HSE06 hybrid DFT predicts that MnO2 (space group I4/m) has a formation energy per atom of -1.63 eV/atom. Experiment gives MnO2 (P42/mnm) a formation enthalpy of -1.8 eV/atom (298 K, Kubaschewski thermochemical tables).
r2SCAN meta-GGA gives TaRuAs (space group F-43m) a static k value of 29.0.
r2SCAN meta-GGA predicts that tetragonal Al4Ni15Nb (space group No. 123) has a minimum Ni–Al interatomic distance of 2.47 angstrom, a minimum Ni–Ni interatomic distance of 2.48 angstrom and a minimum Nb–Ni interatomic distance of 2.52 angstrom.
r²SCAN shifted to the HSE06 gap gives CaFe2O4-type In2SrO4 an E_onset (direct absorption, α = 1/μm) of 3.78 eV, a calculated absorption onset relative to the band gap of 0.31 eV, an E_onset (direct absorption, α = 10/μm) of 4.52 eV, an optical absorption coefficient for vertical transitions at a wavelength of 589 nm of 0.00 per μm and a photovoltaic efficiency limit of a 0.5 μm film from direct optical transitions of 0.4 %.
r2SCAN meta-GGA gives monoclinic Sn2RuY2 (space group No. 12) an interband ε2 at 0.5 eV of 34, an interband ε2 at 0.75 eV of 26, an interband ε2 at 1 eV of 29, an interband ε2 at 1.25 eV of 25, an interband ε2 at 1.5 eV of 22 and an interband ε2 at 2 eV of 17.
r²SCAN+rVV10 predicts that monoclinic CuAl(11-2) on a cubic C(110) substrate has a shortest film–substrate distance of 2.03 angstrom.
r2SCAN meta-GGA gives tetragonal GaInAu6 (space group No. 123) an interband ε2 at 0.5 eV of 83, an interband ε2 at 0.75 eV of 25, an interband ε2 at 1 eV of 16, an interband ε2 at 1.25 eV of 13, an interband ε2 at 1.5 eV of 14 and an interband ε2 at 2 eV of 11.
r2SCAN meta-GGA predicts that cubic CoV (space group No. 221) has an elastic modulus of 269 GPa.
r²SCAN+rVV10 predicts that monoclinic AuRh2Y6Te3 (space group No. 12) has an Y 4d projected DOS at the Fermi level (states/eV per Y atom) of 0.65, a Rh 4d projected DOS at the Fermi level (states/eV per Rh atom) of 0.098, an Au 5d projected DOS at the Fermi level (states/eV per Au atom) of 0.021, a Te 5s projected DOS at the Fermi level (states/eV per Te atom) of 0.014 and a Te 5p projected DOS at the Fermi level (states/eV per Te atom) of 0.11.
HSE06 hybrid DFT predicts that monoclinic Al2NiCo3 (space group No. 8) (+1.6% biaxial strain in the (100) plane) has a net magnetic moment μ of 0.97 μB/atom.
PET-OMat-S (machine-learned potential) predicts that trigonal Al2LuSi2 (space group No. 164) (-0.8% biaxial strain in the (0001) plane) (remark: without LO-TO splitting) has a highest phonon wavenumber at q = 0 (without LO–TO splitting) of 379 cm-1.
r²SCAN+rVV10 with HSE06 band edges gives ferroelectric orthorhombic ZrO2(100) on tetragonal CaO2(001) a VBM of ZrO2 relative to CaO2 of -0.76 eV.